Calculated properties

monoclinic Al₄N₃Sb (Pm, #6) by AM05 -> D(E) averaged from about 0.2 eV below to about 0.2 eV above E_F 0.210 states/eV per atom
monoclinic PdAu₄In (C2/m, #12), (100) facet, slab thickness = 4.3 Å by r2SCAN+SOC (remark: doubtful) -> D(E) averaged from about 0.2 eV below to about 0.2 eV above E_F 0.335 states/eV per atom
orthorhombic Ni₅Al (Cmmm, #65) by AM05 -> D(E) averaged from about 0.2 eV below to about 0.2 eV above E_F 1.193 states/eV per atom, spin polarisation of the electronic states near the Fermi level -41.85 %, maximum local spin moment 0.273 Bohr magnetons
trigonal CoNiCuSn₂ (P3m1, #156), (112̄0)-plane biaxial strain: +1% by vdW-DF-cx -> D(E) averaged from about 0.2 eV below to about 0.2 eV above E_F 0.613 states/eV per atom, elastic strain energy 2.214 meV atom⁻¹, average in-plane stress (tensile positive) 2.133 GPa
tetragonal Ag₆ZnGa (P4/mmm, #123) by r2SCAN+SOC -> D(E) averaged from about 0.2 eV below to about 0.2 eV above E_F 0.306 states/eV per atom
tetragonal HfTa₂Fe₃ (P4/mmm, #123) by DFT-PBEsol -> D(E) averaged from about 0.2 eV below to about 0.2 eV above E_F 0.746 states/eV per atom, spin polarisation of the electronic states near the Fermi level 67.37 %, polycrystalline shear modulus in the Voigt-Reuss-Hill approximation 75.22 GPa, modulus of elasticity (Hill average) 202.2 GPa, single-crystal elastic constant C11 337.2 GPa, single-crystal elastic constant C12 162.8 GPa
trigonal Ge₃S₃SeTe₂ (P31m, #157), in the Hf₃S₃SeTe₂ lattice by r2SCAN+D3(BJ)-ATM -> D(E) averaged from about 0.2 eV below to about 0.2 eV above E_F 0.461 states/eV per atom
rhombohedral Ta₂W₃Mo₂ (R3̄m, #166) by hybrid DFT (HSE06) -> D(E) averaged from about 0.2 eV below to about 0.2 eV above E_F 0.308 states/eV per atom
Ti3Sb (Pm-3m) by DFT-PBEsol -> D(E) averaged from about 0.2 eV below to about 0.2 eV above E_F 1.461 states/eV per atom, average Fermi velocity 2.350 10⁵ m/s
SnMoS3Te (P3m1), at 4 GPa by SCAN+rVV10 (remark: doubtful) -> D(E) averaged from about 0.2 eV below to about 0.2 eV above E_F 0.388 states/eV per atom
trigonal CaMn₂Bi₂ (P3̄m1, #164) by hybrid DFT (HSE06) (remark: not the ground state) -> D(E) averaged from about 0.2 eV below to about 0.2 eV above E_F 0.178 states/eV per atom, spin polarisation of the electronic states near the Fermi level -55.30 %, maximum local spin moment 4.455 Bohr magnetons [lab value: ordered moment 3.85 μB (trigonal CaAl2Si2-type, for Mn, neutron diffraction)]
rhombohedral NiAgCu₂ (R3̄m, #166) by vdW-DF3-opt2 -> D(E) averaged from about 0.2 eV below to about 0.2 eV above E_F 0.542 states/eV per atom, average Fermi velocity 5.407 10⁵ m/s